Simulation summary

TaNa3S4 (P-43m) | PET-MAD-S 1.6 (machine-learned potential) | shear modulus (Hill average): 6.91 GPa | Young's modulus (Hill average): 16.98 GPa | elastic constant C11: 38.43 GPa | elastic constant C12: -3.61 GPa | elastic constant C44: 2.53 GPa | Poisson's ratio (Hill average): 0.228
CuCN (P6mm) | HSE06 | mean electron mass: 0.45 electron masses
VTa2Ba3O9 (P-3m1) | r2SCAN+U | energy of formation: -3.30 eV per atom
F-43m GaN(100) on Fm-3m BaTe(100) | r2SCAN+rVV10 | work of separation: 1.41 J/m² | shortest distance across: 2.50 Å | interface dipole: -0.02 eV
Y8SbTe4Se3 (R-3m) | r2SCAN+rVV10 | mean Bader charge (Y): 1.65 e | mean Bader charge (Sb): -1.96 e | mean Bader charge (Te): -1.49 e | mean Bader charge (Se): -1.78 e
Cmcm ZrSi2(001) on P-3m1 SiTe2(01-11) | r2SCAN+rVV10 | work of separation: 1.65 J/m² | shortest distance across: 2.49 Å | contact potential: -0.31 eV
BaCaS2 (P4/nmm) | r2SCAN+SOC | r2SCAN gap with the coupling: 2.46 eV
RuO2 (P42/mnm) | BLYP (remark: without LO-TO splitting) | top optical phonon: 650 cm⁻¹ [measured: highest zone-centre phonon 715 cm⁻¹ (rutile, B2g, highest of Raman-active modes only, Raman scattering)]
KNbO3 (P4mm) | AM05 | lowest optical phonon at the zone centre (negative if imaginary): -123.5 cm⁻¹
Ni5Mn3 (Cmmm), v_Mn (q = 0) defect, 2a site (0, 0, 0), Mn-rich conditions | r2SCAN | unrelaxed formation energy: 2.36 eV | change of net moment: 5.3 μB
Ga4BaO7 (Pmn21) | r2SCAN | spontaneous polarisation: 78.5 μC/cm² | switching barrier upper bound: 39.1 meV/atom | polar well depth upper bound: 22.6 meV/atom | ideal switching field upper bound: 20.4 MV/cm | non-polar reference's energy above the crystal: 22.6 meV/atom
ErVO4 (I41/amd) | B3LYP | elastic constant C33: 318 GPa | elastic constant C44: 50.2 GPa | elastic constant C66: 22.9 GPa [measured: C33 313 GPa (Brillouin scattering), C44 50.1 GPa (Brillouin scattering), C66 17.7 GPa (Brillouin scattering)]
Rh3Pt (Pm-3m) | r2SCAN | field gradient Vzz (Rh): 0.20 ×10²¹ V/m² | field gradient's asymmetry (Rh): 0.00 | field gradient Vzz (Pt): 0.00 ×10²¹ V/m²
ordered In0.5Al0.5Se (Cc) | PET-OMAD-S (machine-learned potential) | lowest optical phonon at the zone centre (negative if imaginary): 32.34 cm⁻¹
InLaBr4 (R-3m) | r2SCAN+rVV10 | electrons per atom (filled shells, La 5d): 1.6 | electrons per atom (filled shells, La 4f): 0.2 | band centre from the valence band top (filled shells, La 4f): -1.89 eV | electrons per atom (filled shells, In 5s): 2.0 | band centre from the valence band top (filled shells, In 5s): -1.98 eV | electrons per atom (filled shells, In 5p): 0.8
Rh2NiSe4 (C2/m) | r2SCAN | nearest neighbours (Rh–Se): 2.45 Å | nearest neighbours (Ni–Se): 2.53 Å